At the DFT (r2SCAN) level, Mg3Ni2Cu3Sb3 (P3m1) shows a theoretical density of 6.42 g/cm3, an energy above the lowest-energy combination of other phases of 171 meV atom⁻¹, an E_coh of 3.23 eV/atom and a density of states at the Fermi energy of 0.21 per eV per atom.

At the r²SCAN+D4 level, Hg4AlBr4 (P-1) shows a V/N of 31.1 Å³ per atom.

At the PET-OMAD-S (machine-learned potential) level, PtCuAl2 (P2/m) shows a V/N of 14.0 Å³ per atom.

At the PET-MAD-S 1.6 (machine-learned potential) level, tetragonal PbTiO3 (ε_biax = -1.6% in the (001) plane) shows a V/N of 13.3 Å³ per atom. Experiment gives unstrained PbTiO3 (P4mm) a volume of 12.68 Å³/atom (298 K, diffraction).

According to DFT (PBEsol), CrB-type CaSi (ε_biax = +0.8% in the (001) plane) has an average DOS within approximately ±0.2 eV of the Fermi level of 0.469 states/eV per atom, an average v_F of 3.736 10⁵ m/s, a Drude ħω_p (rms average over x, y and z) of 3.018 eV, a ρ_0λ averaged over transport directions of 24.46 10⁻¹⁶ Ω m², an energy difference ΔE with respect to the unstrained lattice of 1.076 meV atom⁻¹ and a half-trace of the in-plane stress tensor (compression negative) of 0.928 GPa.

At the DFT (PBE) level, HfZrN (R3m) shows a V/N of 16.0 Å³ per atom.

According to DFT (LDA), SnO2 (P2/m) has a heat of formation of -1.88 eV/atom. Experiment gives SnO2 (tetragonal, P42/mnm) a formation enthalpy of -580.7 kJ/mol (298 K).

According to DFT (r2SCAN), Ni2Si (P-62m) has a heat of formation of -0.52 eV/atom. Experiment gives Ni2Si (orthorhombic, Pnma) a formation enthalpy of -34.1 kcal/mol (298 K).

According to DFT (r2SCAN), Rh2O3(II)-type Al2O3 has a heat of formation of -3.21 eV/atom. Measurements on Al2O3 (phase not stated) find a formation enthalpy of -1676 kJ/mol (298.15 K).

According to DFT (PBE), ScInGaAlO6 (R3) has a theoretical VBM–CBM gap of 3.11 eV.

According to DFT (PBE), SrAlGe (P-6m2) has a magnetic moment of 0.00 μ_B/atom.

At the DFT (PBEsol) level, rock-salt SrSe (Fm-3m) (remark: without LO-TO splitting) shows a maximum zone-center phonon frequency (no LO-TO splitting) of 138 cm-1. Experiment gives it a zone-centre TO phonon of 141 cm⁻¹.

At the PBEsol+DMFT at 600 K, paramagnetic level, CaCoO2 (R-3m) (double counting: following, kelvin: 600) shows a theoretical energy gap of the paramagnetic state from dynamical mean-field theory of 4.4 eV, a largest long-lived local moment along one axis in paramagnetic DMFT of 2.9 Bohr magnetons and a maximum instantaneous local moment along a single axis (DMFT) of 2.91 Bohr magnetons.

According to hybrid DFT (HSE06), TlBiS2 (R-3m) has a theoretical min. direct gap of 0.674 eV. As measured, it has a band gap of 0.4 eV.

At the PET-MAD-S 1.6 (machine-learned potential) level, TiTaAl2 (P4/mmm) shows a stiffness matrix element C44 of 108.7 GPa, a Voigt-Reuss-Hill Poisson ratio ν_VRH of 0.334, a polycrystalline P-wave velocity of 5.161 km/s, a v_t (polycrystal) of 2.580 km/s and a Debye temperature from elastic constants of 339.7 K.

According to rigid-ion Morse (force field), perovskite BaSnO3 (ε_biax = -2% in the (111) plane) has an energy difference ΔE with respect to the unstrained lattice of 11.65 meV atom⁻¹ and a half-trace of the in-plane stress tensor (compression negative) of -6.854 GPa.